[r²SCAN+rVV10] Na1 Te1 (space group P6₃/mmc): width of the transparency window above the lowest plasmon = 0.71 eV, width of the hyperbolic energy window = 3.02 eV, chroma C* = 1, CIELAB lightness = 69, colour coordinate a* = 0.00, CIE 1976 colour parameter b* = -1
[PBEsol] HfO2: monoclinic HfO2 with 1 Si and 2 H added, and 1 Hf and 1 O removed, in charge state −2, structure bccb1b: energy relative to the starting structure = -2.07 eV
[GGA-PBEsol] Au1 Sb1 Sr1 (space group P6₃/mmc): volume per atom = 27 Å³ per atom [experimental value: volume = 27.40 Å³/atom (diffraction)]
[GGA-PBEsol] Mn1 S2 Zn1 (space group P3m1), point defect Ag_Mn, 1-in-9 replacement (remark: not the ground state): a-axis length = 3.830 angstrom, c-axis length = 6.339 angstrom, average distance from the impurity site to the 4 nearest atoms = 2.466 angstrom, volumetric strain based on volume per atom = -0.657 %
[GGA-PBEsol] N1 W1 Zr1 (space group P4/nmm): density of states within about 0.2 eV of the Fermi energy = 0.872 states/eV per atom, free-carrier plasma energy averaged over all directions = 4.105 eV, Drude ħω_p (ab-plane component) = 4.506 eV, Drude plasma frequency for light polarized along c = 3.154 eV, direction-averaged resistivity scaling figure of merit (ρ0λ) = 9.844 10⁻¹⁶ Ω m², ab-plane ρ × λ = 8.481 10⁻¹⁶ Ω m²
[DFT-LDA] O3-NaCoO₂ (space group R3̄m): incompressibility = 170 GPa
[r²SCAN+U] CuNiO(SO4) (space group P-1): maximum spin polarization of the current over all directions = 0.0 %, maximal altermagnetic spin-splitting energy = 0.00 eV, average altermagnetic spin splitting = 0.000 eV
[DFT-LDA] TiGePTe2 (space group R3m), sheet, 3 layers: cleavage energy = 0.4 J m⁻²